Simulation summary

Calculations on orthorhombic BaAc2Te3S3 (space group No. 59) with r2SCAN+rVV10, for the best-conducting or the mean polarisation yield an energy of the lowest plasmon for the best-conducting or the mean polarisation of 2.63 eV.
Calculations on rhombohedral K4ZnAs2 (space group No. 166) (+2% biaxial strain parallel to (0001)) with PET-MAD-S 1.6 (machine-learned potential) yield a volume of 37 Å³/atom. Measurements on unstrained K4ZnAs2 (R-3m) find a volume of 36.67 Å³/atom (293 K, diffraction).